Calculated properties

Ga4SiP2S in I-4 by r2SCAN -> energy of formation -0.4 eV/atom
LaPdAuSnGe in P4/nmm by r2SCAN -> energy of formation -0.8 eV/atom
Ta3C2 in P63/mmc by r2SCAN -> energy of formation -0.7 eV/atom
ZrTiAs2 in P63mc by r2SCAN -> energy of formation -1.2 eV/atom
LiZrPtIn in F-43m by optB86b-vdW -> energy of formation -0.8 eV/atom
ThScPbBi in R3m by r2SCAN -> energy of formation -0.6 eV/atom
Y4Bi2O9 in C2/m by r2SCAN -> energy of formation -3.0 eV/atom
ScTi2NbB4 in Pmm2 by r2SCAN -> energy of formation -0.8 eV/atom
KBaP in F-43m by r²SCAN+rVV10 -> energy of formation -0.9 eV/atom
Ba2RuO3(BO3) in P4bm by r2SCAN -> energy of formation -2.4 eV/atom
KTlF2 in Fm-3m by r2SCAN -> energy of formation -2.3 eV/atom
Lu2Hf2TaAg3 in P4/nmm by r2SCAN -> energy of formation -0.1 eV/atom
potassium magnesium carbonate in Cm by r2SCAN -> energy of formation -2.0 eV/atom
CsGaTeSe in Immm by r2SCAN -> energy of formation -1.0 eV/atom
SrSn3Te4 in Pm-3m by r2SCAN -> energy of formation -0.7 eV/atom
Hf3ZrC4 in Pm-3m by PET-OMAD-S (machine-learned potential) -> energy of formation -1.0 eV/atom
Ca2Pt in Pnma by r2SCAN -> energy of formation -0.8 eV/atom
InTa2Se4 in Imm2 by r2SCAN -> energy of formation -0.8 eV/atom
La3AgSiS7 in P63 by r2SCAN -> energy of formation -1.9 eV/atom
Sc2Rh9Zn9 in C2/m by r2SCAN -> energy of formation -0.6 eV/atom
NaLiB2O4 in I-4 by r²SCAN+rVV10 -> energy of formation -2.5 eV/atom
YAl2Si2 in P-3m1 by PBE -> energy of formation -0.4 eV/atom
Zr6TcSb2 in P-62m by PBEsol -> energy of formation -0.6 eV/atom
ScCuZnP2 in P3m1 by r²SCAN+rVV10 -> energy of formation -0.8 eV/atom
Zr2CoH5 in I4cm by r2SCAN -> energy of formation -0.4 eV/atom
wurtzite ZnO in P63mc by r2SCAN -> energy of formation -1.6 eV/atom; vs experimental value: formation enthalpy = -348.3 kJ/mol (zincite, 298 K)
KY(CN2)2 in R-3m by r2SCAN -> energy of formation -0.8 eV/atom
Cr2AsO6 in C2/m by r2SCAN -> energy of formation -1.9 eV/atom
AuCd in P2221 by r2SCAN -> energy of formation -0.1 eV/atom; vs experimental value: AuCd (Pm-3m): formation enthalpy = -37.8 kJ/mol
NbRh2Al in P4/mmm by PBEsol -> energy of formation -0.8 eV/atom
CrHfTaO6 in P42nm by PBE -> energy of formation -2.8 eV/atom
Ni3Sn2Te2 in R-3m by r2SCAN -> energy of formation 0.0 eV/atom